CsAgInBr6 in C2, No. 5 by r²SCAN+rVV10 => volume 38 Å³/atom
C7H6N2O5 in Cc, No. 9 by r²SCAN+rVV10 => volume 10 Å³/atom; vs experiment: volume = 10.44 Å³/atom (diffraction)
BaIr2Zn3 in Cmcm, No. 63 by r2SCAN meta-GGA => volume 19 Å³/atom
Ga5N2PAs2 in R3m, No. 160, biaxially strained by -0.8% in the (0001) plane by DFT (PBEsol) => volume 17 Å³/atom
Ti9SnO20 in C2/m by r2SCAN meta-GGA => volume 11 Å³/atom
MoAuAsS in R3m, No. 160 by r²SCAN+rVV10 => volume 18 Å³/atom
Li2AgF3 in P-3m1, at 4.5 GPa by r2SCAN meta-GGA => volume 9 Å³/atom
Cu(BF4)F in P4/n, No. 85 by r²SCAN+U => volume 11 Å³/atom
ZnPd2Ag in Fm-3m, No. 225 by DFT-LDA => volume 14 Å³/atom
Fe4RuIr3 in I4/mmm, No. 139 by r2SCAN meta-GGA => volume 13 Å³/atom
C4H12F4O2Se2Sn2 in P-1, -1.2% uniaxial strain along [100] by r²SCAN+D3(BJ) => volume 12 Å³/atom
AcMnTeO6 in P-31c, No. 163 by SevenNet-0 (machine-learned potential) => volume 15 Å³/atom